Crystal, Space group, Functional, Auxiliary-field QMC bulk modulus B [GPa], V_0 (AFQMC) [A^3/atom], Volume correction ΔV/V from AFQMC [%], measured
NaAl(CO3)(OH)2, Imma, AFQMC on the volume (with the RPA's size correction), 60.3, 9.79, 0.5, volume = 9.84 Å³/atom (diffraction)
LiHgPS4, I-4, AFQMC on the volume (with the RPA's size correction), 31.1, 22.84, -3.4, -